DFT results

At the DFT (PBE) level, uvarovite (Cr$_{2}$Ca$_{3}$Si$_{3}$O$_{12}$) shows a Cr spin magnetic moment m$_{s}$ of 2.40 Bohr magnetons. At the AM05 level, orthorhombic trichromium dicarbide shows a Cr spin magnetic moment m$_{s}$ of 0.00 Bohr magnetons and a C spin magnetic moment m$_{s}$ of 0.00 Bohr magnetons. According to r2SCAN0, mercury chromium selenide [Fd$\bar{3}$m] has a Cr spin magnetic moment m$_{s}$ of 3.06 Bohr magnetons. As measured, it has an ordered moment of 3 μB (for Cr, 2 K, saturation magnetization per Cr ion).